Simulation summary

Within r2SCAN, Cs3Pm(PO4)2 (No. 164) is found to have a cell volume per atom of 18.4 Å³/atom.

1T-TiSe2 was studied in optB88-vdW, where its cell volume per atom equals 22.1 Å³/atom. When it is measured, the volume is 21.80 Å³/atom (diffraction).

SrIrNi (No. 74) was studied in PBEsol, where its cell volume per atom equals 17.4 Å³/atom.

Within r2SCAN, Ca2Fe2TaN5 (No. 36) is found to have a cell volume per atom of 13.8 Å³/atom.